DFT results

- LiMg<sub>3</sub>Sr<sub>2</sub> [P6<sub>3</sub>/mmc, #194]: r²SCAN total solar absorptance of a smooth, flat surface 22 %, LSPR quality factor −ε′/ε″ (λ = 300 nm) 1.02, reflectance at 300 nm 51 %, visible light transmittance of a film 10 nm thick 57 %
- BaBr<sub>6</sub>Ge [R-3, #148]: rev-vdW-DF2 density 4.84 g/cm3, energy above the lowest-energy combination of other phases 128 meV atom⁻¹
- γ-InSe, 2D sheet, 3-layer: PBE+D3(BJ) cleavage energy E<sub>cl</sub> 0.3 J/m²
- AlB<sub>2</sub>Os<sub>2</sub> (103) [I4/mmm, #139]: GGA-PBE γ<sub>surf</sub> 2.3 J/m²
- SSe<sub>4</sub>U<sub>2</sub> [P4<sub>2</sub>/nmc, #137]: r²SCAN density 8.57 g/cm3, energy above the lowest-energy combination of other phases 68 meV atom⁻¹, cohesive energy 4.82 eV/atom, total density of states (TDOS) at E<sub>F</sub> 0.97 per eV per atom
- HfMoCO [P3m1]: GGA-PBEsol K<sub>0</sub> 265 GPa
- NaAs3 [R-3m]: PET-OMat-S (machine-learned potential) lowest ω<sub>opt</sub>(Γ) (< 0 if imaginary) -79.32 cm-1
- fluorite-type CoSi2 [Fm-3m], (110) surface, 7.5 Å film: GGA-PBEsol electron work function 5.0 eV; vs observed: CoSi2 (Fm-3m): work function 4.55 eV (polycrystal)
- Nd<sub>8</sub>Pt<sub>9</sub>Sb<sub>7</sub> [F-43m, #216]: r²SCAN density 10.31 g/cm3, energy above the lowest-energy combination of other phases 72 meV atom⁻¹, total density of states (TDOS) at E<sub>F</sub> 0.23 per eV per atom
- B<sub>3</sub>O<sub>5</sub>Rb [P2<sub>1</sub>2<sub>1</sub>2<sub>1</sub>, #19]: r²SCAN ion-clamped dielectric constant (r²SCAN) 2.37
- CuAu-ordered AlGaAs2 [P-4m2]: PET-OMAD-S (machine-learned potential) shear sound speed (polycrystalline) 2.870 km s⁻¹, Debye temperature derived from elastic moduli 334.8 K
- CaF<sub>2</sub> [Fm-3m, #225], P = 10 GPa: RPBE calculated E<sub>g</sub> 7.8 eV; vs observed: CaF2 (Fm-3m) at ambient pressure: band gap 12.0 eV (approximate value)
- Cs<sub>2</sub>Ni<sub>3</sub>Se<sub>4</sub> [Fmmm, #69]: r2SCAN+rVV10 lowest optical phonon frequency 58 cm-1, highest Γ-point phonon frequency including LO–TO splitting 302 cm-1
- zincblende SeZn [F-43m, #216]: a thermal average over PBEsol's bands (fitted to HSE06's, with spin-orbit coupling) conductivity effective mass of holes from the HSE06 band structure 0.664 m0
- Mo<sub>2</sub>Nb [I4/mmm, #139]: GGA-PBEsol electron-phonon resistivity at 300 K 5 micro-ohm cm
- B<sub>7</sub>PRu<sub>8</sub> [Amm2, #38], compare: mixture: PBE against the same mixture energy above the competing phase assemblage with the Perdew-Burke-Ernzerhof functional 29 meV atom⁻¹
- F<sub>6</sub>ScTl<sub>3</sub> [C2/c, #15]: r²SCAN V/N 19 Å^3/atom
- I<sub>3</sub>RbTl<sub>2</sub> [I4/mmm, #139]: HSEsol calculated minimum direct band gap 3.04 eV, density 5.55 g/cm3, energy above the lowest-energy combination of other phases 5 meV atom⁻¹
- F<sub>6</sub>LiRbZr [P4/nmm, #129]: r²SCAN formation enthalpy -3.7 eV/atom
- AlCs<sub>2</sub>I<sub>6</sub>Li [Fm-3m, #225]: G0W0 from r2SCAN (with r2SCAN's spin-orbit coupling added) calculated G0W0+SOC direct band gap 2.72 eV, calculated G0W0+SOC direct–fundamental gap difference 0.00 eV
- Er<sub>2</sub>Ni<sub>2</sub>Sc [I4/mmm, #139]: r²SCAN (remark: 4f levels left out) calculated E<sub>g</sub> 0.0 eV
- AgAl<sub>2</sub>Ti [P-6m2, #187]: r²SCAN lowest ω<sub>opt</sub>(Γ) (< 0 if imaginary) 93.63 cm-1, phonon-limited in-plane resistivity ρ<sub>ab</sub> at 300 K 18.23 micro-ohm cm, c-axis electron-phonon resistivity at 300 K 62.34 micro-ohm cm, electron mean free path (EMFP) at 300 K 8.213 nm
- GaO<sub>3</sub>Rh [R-3, #148]: r²SCAN ε<sub>static</sub> (polaron model input) 13.4
- NbRu<sub>2</sub>Sc [Fm-3m, #225]: PBEsol with the coupling to phonons linear specific heat coefficient 1.27 mJ/(mol K²)
- CaLaV2O6 [Imm2], double counting: following, kelvin: 600: PBEsol+DMFT at 600 K, paramagnetic charge gap of the paramagnetic DMFT solution 0.0 eV, DMFT mass renormalization 2.6, DMFT Sommerfeld coefficient per mole of formula units 32.6 mJ/(mol K²), largest long-lived local moment of the paramagnet along a single axis from dynamical mean-field theory 1.0 Bohr magnetons, largest DMFT instantaneous on-site magnetic moment (z component) 1.77 Bohr magnetons
- BiO<sub>4</sub>P [C2, #5]: r²SCAN V/N 14 Å^3/atom; vs observed: BiO4P (P21/m): volume 13.44 Å³/atom (diffraction)
- zinc-blende CdS [F-43m]: r²SCAN (remark: doubtful: it includes the strain energy of another functional's geometry) energy difference ΔE with respect to the wurtzite phase 2.32 meV atom⁻¹
- Cl<sub>4</sub>CrSr [I4/mcm, #140]: r2SCAN+rVV10 density 3.08 g/cm3, energy above the lowest-energy combination of other phases 25 meV atom⁻¹, cohesive energy 3.99 eV/atom
- HfTiC2 [P4/mmm]: DFT-LDA DOS near E<sub>F</sub> (about ±0.4 eV) 0.164 states/eV per atom
- rocksalt BrNa [Fm-3m, #225]: GGA-PBE K<sub>0</sub> 20 GPa; vs observed: bulk modulus 19.9 GPa (NaCl structure, 298 K, adiabatic)
- rocksalt MgO, +1% isotropic strain within the (110) plane: r2SCAN+rVV10 calculated min. direct gap 5.544 eV; vs observed: unstrained MgO (rock-salt, Fm-3m): band gap 8.0 eV (approximate value)
- B2 RuZr: GGA-PBE V/N 18 Å^3/atom; vs observed: volume 17.16 Å³/atom (diffraction)